AgAlSe2 (space group No. 84)
functional: GW (G0W0 from r2SCAN)
theoretical smallest direct gap: 4.39 eV
quasi-particle pole strength at the valence band top: 0.78
Z_CBM: 0.81
theoretical band gap including spin-orbit coupling: 3.87 eV
theoretical lowest direct bandgap including spin-orbit interaction: 4.37 eV
measured: AgAlSe2 (I-42d): band gap 2.7 eV (powder, diffuse reflectance); AgAlSe2 (chalcopyrite, I-42d): band gap 2.55 eV

Ca11(CN2)2N6 (space group No. 136)
functional: r2SCAN shifted to the HSE06 gap
refractive index for 589 nm light polarised normal to the c axis: 2.55
refractive index at 589 nm for light polarized along c: 2.26

MgFeScO4 (space group No. 74)
functional: r2SCAN+U
hull distance: 48 meV per atom
crystallographic density Dx: 4.03 g/cm^3

CoPSe (space group Pbca)
functional: r²SCAN
crystallographic density Dx: 6.36 g/cm^3
E_hull (compound itself excluded from the hull): -48 meV per atom
cohesive energy of the solid: 4.02 eV atom⁻¹
measured: density 6.39 g/cm³ (pararammelsbergite type, 298 K, X-ray density)

ScAgO2 (space group No. 194), external pressure of 12 GPa
functional: PET-OMAD-S (machine-learned potential)
lowest zone-center optical phonon frequency (negative if imaginary): -37.88 cm^-1

CsRbSr2P2 (space group No. 99)
functional: PET-MAD-S 1.6 (machine-learned potential)
elastic stiffness constant C44: 4.23 GPa
Hill-averaged Poisson ratio: 0.306

MnSn3S6 (space group No. 11)
functional: r²SCAN
stiffness coefficient c11: 85.8 GPa
stiffness coefficient c12: 36.3 GPa
stiffness coefficient c13: 29.9 GPa
stiffness coefficient c22: 114 GPa
stiffness coefficient c23: 22.0 GPa
stiffness coefficient c33: 55.2 GPa

K2PbBr6 (space group No. 87)
functional: r²SCAN
CBM effective mass: 0.44 m0

Rh4ZnGe2 (space group No. 123)
functional: r²SCAN
number of 4d electrons per rhodium atom in filled states: 8.5
mean energy of the filled rhodium 4d states measured from the Fermi level: -2.54 eV
number of 3d electrons per zinc atom in filled states: 9.9
mean energy of the filled zinc 3d states measured from the Fermi level: -7.51 eV
number of 4s electrons per germanium atom in filled states: 1.4
mean energy of the filled germanium 4s states measured from the Fermi level: -9.73 eV

EuSe2 (space group No. 140)
functional: BLYP
total magnetic moment per atom: 2.32 μ_B/atom
measured: saturation moment per atom 2.333 μB (tetragonal, single crystal, in a saturating field, 2 K, isothermal magnetisation)

Hf6MnZn5 (space group No. 71)
functional: r²SCAN
PDOS(EF) of hafnium 5d orbitals per eV per atom of Hf: 0.63
PDOS(EF) of manganese 3d orbitals per eV per atom of Mn: 0.19
PDOS(EF) of zinc 3d orbitals per eV per atom of Zn: 0.010

CdHgSeTe (space group No. 25), (010)-plane biaxial strain: +2%
functional: PET-MAD-S 1.6+D3(BJ) (machine-learned potential)
average volume per atom: 32.4 Å³ per atom

In3B2As4Sb (space group No. 160)
functional: PBEsol
average volume per atom: 23.1 Å³ per atom

MgRh2In (space group No. 225), substitutional silver impurity at the rhodium site, substituted fraction x = 1/16
functional: PBEsol
energy of substitution: 0.46 eV

amorphous Si–O (33.3 at.% Si and 66.7 at.% O), substitutional iridium impurity at the silicon site, site-averaged
functional: r²SCAN
remark: the same calculation in HSE06 failed its lab check; a learned potential made the glass
(+/0) CTL above the VBM: 1.14 eV
(0/−) CTL above the VBM: 3.62 eV
(−/2−) CTL above the VBM: 5.40 eV

K3HoAc2Se6 (space group No. 12)
functional: r2SCAN+rVV10
density-of-states mass of conduction electrons: 1.1 m0
conduction band effective density of states Nc at 300 K: 2.9e+19 per cm³
energy separation between the two lowest conduction bands: 0.30 eV
mh*: 1.2 m0
density of states effective mass of holes: 2.0 m0
valence-band effective DOS at 300 K: 6.9e+19 per cm³